Calculated properties

DFT (r2SCAN) run on rock-salt silver chloride in Fm-3m, #225 finished: bulk elastic modulus = 50 GPa; vs lab value: bulk modulus = 44.1 GPa
DFT (r2SCAN) run on tetragonal Zr5Fe4Co in P4/mmm, #123 finished: bulk elastic modulus = 132 GPa
AFQMC, under hydrostatic pressure run on wurtzite BeO in P63mc, on the r2SCAN structure (remark: in a supercell of 12 atoms, carried to the infinite crystal by the RPA) finished: bulk elastic modulus = 225 GPa; vs lab value: bulk modulus = 224.4 GPa (wurtzite, 298 K, adiabatic, Hill average from single-crystal constants, ultrasonic pulse)
DFT (r2SCAN) run on monoclinic LaMg11Pd in C2/m, #12 finished: bulk elastic modulus = 46 GPa
r2SCAN+U+rVV10 run on orthorhombic Ba2CuF6 in Cmce, #64 finished: bulk elastic modulus = 68 GPa
HSEsol run on rhombohedral Na3Li(SO4)2·6H2O in R3c, #161 finished: bulk elastic modulus = 33 GPa
DFT (r2SCAN) run on tetragonal YPd2Pt in P4/mmm, #123 finished: bulk elastic modulus = 152 GPa
DFT (r2SCAN) run on SiO2 in C2/m finished: bulk elastic modulus = 256 GPa; vs lab value: SiO2 (amorphous, silica glass): bulk modulus = 37 GPa
DFT (r2SCAN) run on orthorhombic neodymium gallate (NdGaO3) in Pnma, #62 finished: bulk elastic modulus = 187 GPa; vs lab value: bulk modulus = 190 GPa (77 K, ultrasonic elastic constants)
EAM (force field) run on trigonal WTaAl10 in P312, #149 finished: bulk elastic modulus = 70 GPa
r2SCAN+U run on wilhelmkleinite (ZnFe2(AsO4)2(OH)2) finished: bulk elastic modulus = 99 GPa
r2SCAN+rVV10 run on monoclinic MnHg8As7P8 in Cm, #8 finished: bulk elastic modulus = 33 GPa